Simulation summary

Calculations on V5Mn6Ga (space group Immm) with r²SCAN yield a maximum on-site magnetic moment of 2.84 μ_B, a magnetic polarization J of 0.32 T and a magnitude of the spin polarization at the Fermi level of 37 %. With r²SCAN+U, we obtain for Na3Cu3O4 (space group No. 12) a maximum on-site magnetic moment of 0.63 μ_B and a ferromagnetic stabilization energy relative to the lowest competing magnetic order of -3 meV per magnetic atom. With r²SCAN, we obtain for La4Au (space group I4/m) a maximum on-site magnetic moment of 0.10 μ_B, a magnetic polarization J of 0.00 T, a magnitude of the spin polarization at the Fermi level of 0.00 % and a ferromagnetic stabilization energy relative to the lowest competing magnetic order of -10 meV per magnetic atom. With r²SCAN, we obtain for Sr2AgCoN2 (space group No. 47) a maximum on-site magnetic moment of 1.41 μ_B, a magnetic polarization J of 0.00 T and a ferromagnetic stabilization energy relative to the lowest competing magnetic order of -431 meV per magnetic atom. Calculations on trirutile Ta2VO6 with r²SCAN yield a maximum on-site magnetic moment of 2.06 μ_B, a magnetic polarization J of 0.00 T and a ferromagnetic stabilization energy relative to the lowest competing magnetic order of -16 meV per magnetic atom. Calculations on Fe3Ni4 (space group No. 139) with r²SCAN yield a maximum on-site magnetic moment of 2.96 μ_B, a magnetic polarization J of 1.67 T, a magnitude of the spin polarization at the Fermi level of 62 % and a ferromagnetic stabilization energy relative to the lowest competing magnetic order of 43 meV per magnetic atom. With r²SCAN+U, we obtain for KNaNi2O4 (space group No. 1) a maximum on-site magnetic moment of 0.92 μ_B, a magnetic polarization J of 0.00 T and a ferromagnetic stabilization energy relative to the lowest competing magnetic order of -19 meV per magnetic atom. Calculations on Cr(BF4)2 (space group No. 84) with r²SCAN+U+rVV10 yield a maximum on-site magnetic moment of 2.91 μ_B, a magnetic polarization J of 0.00 T and a ferromagnetic stabilization energy relative to the lowest competing magnetic order of -126 meV per magnetic atom. Calculations on CrB2 (space group No. 166) with r²SCAN (remark: the magnetic order is undecided) yield a maximum on-site magnetic moment of 0.31 μ_B, a magnetic polarization J of 0.00 T, a magnitude of the spin polarization at the Fermi level of 0.00 % and a ferromagnetic stabilization energy relative to the lowest competing magnetic order of -2 meV per magnetic atom. Experimentally, CrB2 (P6/mmm) has an ordered moment of 0.5 μB (for Cr, in a cycloidal order, by neutron scattering, on a very thin sample). Calculations on GaCrTeO6 (space group P42nm) with r²SCAN+rVV10 yield a maximum on-site magnetic moment of 2.39 μ_B, a magnetic polarization J of 0.00 T and a ferromagnetic stabilization energy relative to the lowest competing magnetic order of -4 meV per magnetic atom. With r²SCAN, we obtain for In5Os(BO3)6 (space group No. 2) (remark: the magnetic order is undecided) a maximum on-site magnetic moment of 0.58 μ_B, a magnetic polarization J of 0.04 T and a ferromagnetic stabilization energy relative to the lowest competing magnetic order of 0.0 meV per magnetic atom. With r²SCAN+U, we obtain for Mn8Sb16O33 (space group No. 1) a maximum on-site magnetic moment of 4.18 μ_B and a magnetic polarization J of 0.00 T. With r²SCAN, we obtain for La2PdIrO6 (space group No. 12) a maximum on-site magnetic moment of 0.44 μ_B, a magnetic polarization J of 0.00 T and a ferromagnetic stabilization energy relative to the lowest competing magnetic order of -11 meV per magnetic atom. Calculations on Mg2WFe (space group No. 216) with r²SCAN yield a maximum on-site magnetic moment of 2.39 μ_B, a magnetic polarization J of 0.00 T and a magnitude of the spin polarization at the Fermi level of 0.00 %. With r²SCAN, we obtain for Sc12Co6In (space group No. 204) a maximum on-site magnetic moment of 0.80 μ_B, a magnetic polarization J of 0.03 T, a magnitude of the spin polarization at the Fermi level of 34 % and a ferromagnetic stabilization energy relative to the lowest competing magnetic order of 12 meV per magnetic atom. Calculations on Cs3CoF5 (space group No. 140) with HSE yield a maximum on-site magnetic moment of 2.52 μ_B, a magnetic polarization J of 0.17 T and a ferromagnetic stabilization energy relative to the lowest competing magnetic order of 0.0 meV per magnetic atom. With r²SCAN, we obtain for ScMn2Al5 (space group No. 139) a maximum on-site magnetic moment of 3.09 μ_B, a magnetic polarization J of 0.00 T, a magnitude of the spin polarization at the Fermi level of 0.00 % and a ferromagnetic stabilization energy relative to the lowest competing magnetic order of -12 meV per magnetic atom. Calculations on RhRu2O6 (space group C2/m) with r²SCAN yield a maximum on-site magnetic moment of 0.72 μ_B, a magnetic polarization J of 0.00 T, a magnitude of the spin polarization at the Fermi level of 0.00 % and a ferromagnetic stabilization energy relative to the lowest competing magnetic order of -21 meV per magnetic atom. With r²SCAN, we obtain for B2 FeCo (space group Pm-3m) a maximum on-site magnetic moment of 3.09 μ_B, a magnetic polarization J of 2.46 T, a magnitude of the spin polarization at the Fermi level of 17 % and a ferromagnetic stabilization energy relative to the lowest competing magnetic order of 339 meV per magnetic atom. As measured, it has an ordered moment of 3 μB (B2, for Fe, ordered alloy, approximate value, polarised neutron diffraction) and a saturation magnetisation of 2.433 T (wairauite). With r²SCAN+U, we obtain for BiMnInO5 (space group No. 55) a maximum on-site magnetic moment of 2.62 μ_B, a magnetic polarization J of 0.00 T and a ferromagnetic stabilization energy relative to the lowest competing magnetic order of -3 meV per magnetic atom. Calculations on KGd4H3Br8 (space group P-6m2) with r²SCAN (remark: the magnetic order is undecided) yield a maximum on-site magnetic moment of 6.92 μ_B, a magnetic polarization J of 0.00 T and a ferromagnetic stabilization energy relative to the lowest competing magnetic order of -20 meV per magnetic atom. With r²SCAN+U, we obtain for WTc2O6 (space group P42/mnm) a maximum on-site magnetic moment of 1.59 μ_B, a magnetic polarization J of 0.00 T and a ferromagnetic stabilization energy relative to the lowest competing magnetic order of -107 meV per magnetic atom. With r²SCAN, we obtain for Ce5Hf2O12 (space group No. 12) (remark: the magnetic order is undecided) a maximum on-site magnetic moment of 0.84 μ_B and a magnetic polarization J of 0.00 T. Calculations on TiV2O4 (space group Fd-3m) with r²SCAN+U+rVV10 yield a maximum on-site magnetic moment of 2.12 μ_B, a magnetic polarization J of 0.00 T and a ferromagnetic stabilization energy relative to the lowest competing magnetic order of -218 meV per magnetic atom. Calculations on CaV4O9 (space group No. 85) with r²SCAN+U (remark: the magnetic order is undecided) yield a maximum on-site magnetic moment of 0.70 μ_B, a magnetic polarization J of 0.00 T and a ferromagnetic stabilization energy relative to the lowest competing magnetic order of -3 meV per magnetic atom. With r²SCAN, we obtain for GaRh2O6 (space group P42/mnm) a maximum on-site magnetic moment of 0.37 μ_B, a magnetic polarization J of 0.00 T, a magnitude of the spin polarization at the Fermi level of 0.00 % and a ferromagnetic stabilization energy relative to the lowest competing magnetic order of -8 meV per magnetic atom. Calculations on Co2HfGe (space group No. 62) with r²SCAN yield a maximum on-site magnetic moment of 1.15 μ_B, a magnetic polarization J of 0.00 T, a magnitude of the spin polarization at the Fermi level of 0.00 % and a ferromagnetic stabilization energy relative to the lowest competing magnetic order of -42 meV per magnetic atom. With r²SCAN, we obtain for MgVCr2C2 (space group No. 194) a maximum on-site magnetic moment of 1.65 μ_B, a magnetic polarization J of 0.00 T, a magnitude of the spin polarization at the Fermi level of 0.00 % and a ferromagnetic stabilization energy relative to the lowest competing magnetic order of -6 meV per magnetic atom. With r²SCAN+rVV10, we obtain for ZrNbCo4Sn2 (space group P4/mmm) a maximum on-site magnetic moment of 1.37 μ_B, a magnetic polarization J of 0.49 T, a magnitude of the spin polarization at the Fermi level of 100 % and a ferromagnetic stabilization energy relative to the lowest competing magnetic order of 146 meV per magnetic atom. With r²SCAN, we obtain for KBa2CrNbReO9 (space group No. 186) (remark: the magnetic order is undecided) a maximum on-site magnetic moment of 2.25 μ_B, a magnetic polarization J of 0.06 T and a magnitude of the spin polarization at the Fermi level of 100 %. With r²SCAN+U, we obtain for Fe4F13 (space group No. 146) a maximum on-site magnetic moment of 4.08 μ_B, a magnetic polarization J of 0.13 T and a ferromagnetic stabilization energy relative to the lowest competing magnetic order of -132 meV per magnetic atom. Calculations on MgScN (space group No. 156) with r²SCAN (remark: the magnetic order is undecided) yield a maximum on-site magnetic moment of 0.05 μ_B, a magnetic polarization J of 0.00 T and a magnitude of the spin polarization at the Fermi level of 2 %.